Formula  Space group  Method  Volume [Å3/atom]  experiment
YAu  Cmcm  GGA-PBE  24.1  YAu (Pm-3m): volume 22.54 Å³/atom (diffraction)